{"compound": "AuN4Ti5(0001) surface", "space_group": "P6_3/mmc, No. 194", "method": "r2SCAN", "surface energy [J m⁻²]": 1.9}
{"compound": "C16H10HgN4S4", "space_group": "C2, No. 5", "system": "pressurized to 1 GPa", "method": "HSE06+D3", "average volume per atom [Å³/atom]": 12, "experiment": "C16H10HgN4S4 (C2) at ambient pressure: volume = 12.51 Å³/atom (105 K, diffraction)"}
{"compound": "Ga2P2Sr", "space_group": "P6_3/mmc, No. 194", "system": "T/K = 300", "method": "r2SCAN", "third-order force as a percentage of the second-order force for classical thermal displacements": 17, "percentage share of four-phonon interactions in the scattering of heat-conducting phonons": 7, "wave-like tunneling share of κL in percent": 1}
{"compound": "Ba2Ga6O11", "space_group": "Pnnm, No. 58", "system": "gallium self-interstitial (Ga_{i})", "method": "r²SCAN with HSE06 band edges", "unpaired electron number in the q = +3 state": 0.00, "unpaired electron number in the q = +1 state": 0.00, "unpaired electron number in the q = 0 state": 1}
{"compound": "Ba2LaGaS5", "space_group": "P-1", "method": "r²SCAN+rVV10", "mh at 7° to the (001) plane normal [m_0]": 0.65, "hole mass along an axis tilted 8° from [110] [m_0]": 5.0, "hole mass along an axis tilted 17° from [1−10] [m_0]": 6.8}
{"compound": "Se3V", "space_group": "P2_1/m, No. 11", "method": "r²SCAN+rVV10", "number of electrons in occupied 3d states per V atom": 3.8, "normalized first moment of the occupied V 3d projected density of states about the VBM [eV]": -1.92, "number of electrons in occupied 4p states per Se atom": 4.3, "normalized first moment of the occupied Se 4p projected density of states about the VBM [eV]": -3.45}
{"compound": "AlCa2Ga3", "space_group": "Cm, No. 8", "method": "HSE12", "calculated bandgap [eV]": 0.0}
{"compound": "As3CaSrZn2", "space_group": "C2/m, No. 12", "method": "r2SCAN", "calculated minimum direct energy gap [eV]": 0.54}
{"compound": "full-Heusler NbNi2Sn", "method": "LDA", "formation energy from the elements [eV per atom]": -0.3}
{"compound": "La12Ru6Sn", "space_group": "Im-3, No. 204", "method": "r2SCAN", "number of electrons in occupied 5s states per Sn atom": 1.5, "mean energy of the filled tin 5s states measured from the Fermi level [eV]": -6.99, "number of electrons in occupied 5p states per Sn atom": 2.9, "mean energy of the filled tin 5p states measured from the Fermi level [eV]": -1.68}
{"compound": "AtCa2KO6", "space_group": "R3, No. 146", "method": "HSE06", "calculated bandgap [eV]": 2.9}
{"compound": "Ba2Nb2O7", "space_group": "C2/m, No. 12", "system": "conduction-band electrons", "method": "r²SCAN with spin–orbit coupling", "absolute Seebeck coefficient S(T = 300 K) at doping level N = 1e+18 cm⁻³ [μV K⁻¹]": -509, "absolute Seebeck coefficient S(T = 300 K) at doping level N = 1e+19 cm⁻³ [μV K⁻¹]": -321, "absolute Seebeck coefficient S(T = 300 K) at doping level N = 1e+20 cm⁻³ [μV K⁻¹]": -179, "absolute Seebeck coefficient S(T = 300 K) at doping level N = 1e+21 cm⁻³ [μV K⁻¹]": -60}
{"compound": "Li6Pb5Sr3", "space_group": "Immm, No. 71", "method": "r2SCAN", "bare Drude plasma energy [eV]": 2.86, "minimum principal-axis bare plasma energy ħω_p,min [eV]": 2.08, "energy of the lowest-lying plasmon [eV]": 10.43, "solar absorptance αs (opaque) [%]": 51, "luminous transmittance T_lum for a 10 nm thin film [%]": 27, "bandwidth of hyperbolic dispersion [eV]": 0.00}
{"compound": "Hg3Mg5", "space_group": "P6_3/mcm, No. 193", "method": "r2SCAN", "single-crystal elastic constant C11 [GPa]": 91.2, "single-crystal elastic constant C12 [GPa]": 34.5, "single-crystal elastic constant C13 [GPa]": 24.2, "single-crystal elastic constant C33 [GPa]": 78.8, "single-crystal elastic constant C44 [GPa]": 23.2}
{"compound": "1T-S2Ti", "system": "sulfur self-interstitial (S_{i}), at the chemical potential limit most favorable to the defect", "method": "r²SCAN+rVV10 with HSE06 band edges", "remark": "further charges may be stable", "defect formation energy at mid-gap [eV]": 1.30}
{"compound": "largely disordered Ba3Zr on amorphous ZrO2 with 2 O/nm² between them", "method": "r²SCAN with HSE06 band edges", "remark": "a learned potential made the glass; doubtful", "barrier height ΦBp [eV]": 4.387}